Calculated properties

Q: What does r²SCAN give for Ru2CuAl3 [P4/mmm, tetragonal]?
A: The mean density of states in a window of roughly ±0.4 eV centred on E_F is 0.353 states/eV per atom.

Q: What does BEEF-vdW give for Ni3PtCu12 [Im-3m, cubic]?
A: The mean density of states in a window of roughly ±0.4 eV centred on E_F is 0.637 states/eV per atom.

Task: estimate the GGA-PBEsol result for Fe8Co4SiGe3 [P-43m, cubic].
Answer: mean density of states in a window of roughly ±0.4 eV centred on E_F 0.629 states/eV per atom, DOS spin polarization near E_F 2.42 %, Hill shear modulus 91.11 GPa, VRH-averaged elastic modulus E 241.7 GPa, C11 293.8 GPa and C12 201.3 GPa

Task: estimate the GGA-PBEsol result for K3ZnF6 [I4/m].
Answer: mean density of states in a window of roughly ±0.4 eV centred on E_F 0.634 states/eV per atom

Q: What does GGA-PBEsol give for Zr [Fm-3m, cubic]?
A: The mean density of states in a window of roughly ±0.4 eV centred on E_F is 1.417 states/eV per atom.

Task: estimate the r²SCAN result for Al3N2As [P6_3mc, hexagonal].
Answer: mean density of states in a window of roughly ±0.4 eV centred on E_F 0.084 states/eV per atom

Q: What does GGA-PBEsol give for the Au(Ir) defect (site 2 of 4) in Nb2Ir9Rh [P4/mmm, tetragonal] (11.1% Au-doped)?
A: The mean density of states in a window of roughly ±0.4 eV centred on E_F is 0.843 states/eV per atom.

Q: What does OFR2 give for Sc5Ga2Si [Fmmm]?
A: The mean density of states in a window of roughly ±0.4 eV centred on E_F is 1.069 states/eV per atom.

Task: estimate the MS0 result for Pd4Ag [R-3m, rhombohedral].
Answer: mean density of states in a window of roughly ±0.4 eV centred on E_F 1.324 states/eV per atom

Task: estimate the HSE06 result for SrSi2 [P-3m1, trigonal].
Answer: mean density of states in a window of roughly ±0.4 eV centred on E_F 0.140 states/eV per atom

Task: estimate the HSE06 result for the Fe(Ni) defect in Rh7Ni2 [P-31m, trigonal] (1-in-6 replacement).
Answer: mean density of states in a window of roughly ±0.4 eV centred on E_F 0.713 states/eV per atom, DOS spin polarization near E_F 2.19 %, net μ_spin per cell 17.61 Bohr magnetons and largest single-site spin moment (m_max) 3.712 Bohr magnetons

Q: What does revTPSS give for Mo3RuIrPt [Amm2, orthorhombic] (12 GPa)?
A: The mean density of states in a window of roughly ±0.4 eV centred on E_F is 0.755 states/eV per atom.

Task: estimate the HSE06+D3(BJ) result for YCu2Sc2Te2O4 [I4/mmm, tetragonal] (in the unit cell of YCu2Bi2Te2O4).
Answer: mean density of states in a window of roughly ±0.4 eV centred on E_F 0.101 states/eV per atom

Task: estimate the r²SCAN result for the Co(Cr) defect (site 2 of 2) in TiCrN2 [P-3m1, trigonal] (1-in-12 replacement) (remark: not the ground state).
Answer: mean density of states in a window of roughly ±0.4 eV centred on E_F 0.325 states/eV per atom, DOS spin polarization near E_F -5.48 %, net μ_spin per cell 32.42 Bohr magnetons and largest single-site spin moment (m_max) 2.616 Bohr magnetons

Q: What does GGA-PBEsol give for Cd3HgSb4As4 [R3m, rhombohedral] (under biaxial strain of +4.5% in the (0001) plane)?
A: The mean density of states in a window of roughly ±0.4 eV centred on E_F is 0.403 states/eV per atom and the average in-plane stress (σ_xx + σ_yy)/2 (tensile > 0) is 2.849 GPa.

Q: What does GGA-PBEsol give for GePb5C5Sn [Pmm2, orthorhombic]?
A: The mean density of states in a window of roughly ±0.4 eV centred on E_F is 0.180 states/eV per atom.

Q: What does AM05 give for the neutral H(i) defect in Ba6Os2N6O [R-3, rhombohedral] (30-atom supercell)?
A: The mean density of states in a window of roughly ±0.4 eV centred on E_F is 0.590 states/eV per atom, the net μ_spin per cell is 0.028 Bohr magnetons and the largest single-site spin moment (m_max) is 0.025 Bohr magnetons.

Task: estimate the TM result for TiPt3S3Te4Se [Cm, monoclinic] (under biaxial strain of +2.4% in the (100) plane).
Answer: mean density of states in a window of roughly ±0.4 eV centred on E_F 0.329 states/eV per atom

Q: What does r²SCAN give for FeB4 [Pnnm, orthorhombic]?
A: The mean density of states in a window of roughly ±0.4 eV centred on E_F is 0.325 states/eV per atom.

Q: What does GGA-PBEsol give for NbV3Ni4 [I4mm, tetragonal]?
A: The mean density of states in a window of roughly ±0.4 eV centred on E_F is 0.915 states/eV per atom, the Hill shear modulus is 54.04 GPa, the VRH-averaged elastic modulus E is 149.8 GPa, the maximum phonon frequency at Γ (simulation cell) is 299.8 cm-1, the NbNi–VNi mixing energy (P4/nmm endmembers as reference) is 24.24 meV atom⁻¹ and the polycrystalline Poisson's ratio ν (Hill average) is 0.386.

Task: estimate the LDA result for ordered Sn0.5Ge0.5 [Cm, monoclinic].
Answer: mean density of states in a window of roughly ±0.4 eV centred on E_F 0.079 states/eV per atom

Q: What does r2SCAN+rVV10 give for Y6Lu2O [Fm-3m, cubic]?
A: The mean density of states in a window of roughly ±0.4 eV centred on E_F is 1.251 states/eV per atom.

Q: What does r²SCAN give for Zr8Rh2FeNi [P4212] (-2.25% biaxial strain in the (001) plane)?
A: The mean density of states in a window of roughly ±0.4 eV centred on E_F is 1.003 states/eV per atom, the total energy per atom referenced to zero strain is 16.15 meV atom⁻¹ and the average in-plane stress (σ_xx + σ_yy)/2 (tensile > 0) is -6.171 GPa.

Task: estimate the mBEEF result for Nb2RuAg3 [P6_3/mmc, hexagonal].
Answer: mean density of states in a window of roughly ±0.4 eV centred on E_F 0.940 states/eV per atom

Q: What does LDA give for FeGe2 [I4/mcm]?
A: The mean density of states in a window of roughly ±0.4 eV centred on E_F is 0.618 states/eV per atom, the DOS spin polarization near E_F is -35.24 % and the largest single-site spin moment (m_max) is 1.037 Bohr magnetons.
Measurements on it find an ordered moment of 1.2 μB (for Fe).

Q: What does r²SCAN give for SrCo2Ga3 [Cmcm]?
A: The mean density of states in a window of roughly ±0.4 eV centred on E_F is 0.690 states/eV per atom.

Q: What does GGA-PBEsol give for Cu2GaFeO4 [P-6m2, hexagonal] (sheared by +2.25% between the [1-100] and [0001] axes)?
A: The mean density of states in a window of roughly ±0.4 eV centred on E_F is 0.367 states/eV per atom, the DOS spin polarization near E_F is -91.11 % and the largest single-site spin moment (m_max) is 0.922 Bohr magnetons.

Q: What does r2SCAN-L give for the neutral O(i) defect in CsNaHgF6 [P312, trigonal] (27-atom supercell)?
A: The mean density of states in a window of roughly ±0.4 eV centred on E_F is 0.412 states/eV per atom.

Q: What does HSEsol give for WMo5N6 [R32, rhombohedral]?
A: The mean density of states in a window of roughly ±0.4 eV centred on E_F is 0.431 states/eV per atom.

Q: What does HSE06 give for the neutral In(Cu) defect in Cu3In7 [Im-3m, cubic] (40-atom supercell)?
A: The mean density of states in a window of roughly ±0.4 eV centred on E_F is 0.336 states/eV per atom.

Task: estimate the WC result for RbAgMg2Sb2 [P4mm, tetragonal].
Answer: mean density of states in a window of roughly ±0.4 eV centred on E_F 0.214 states/eV per atom

Q: What does HSE06 give for LaNi3Cu2 [P6/mmm] (remark: doubtful: the average over energy may be far from the value at the Fermi level itself, and can even change the other way)?
A: The mean density of states in a window of roughly ±0.4 eV centred on E_F is 0.350 states/eV per atom.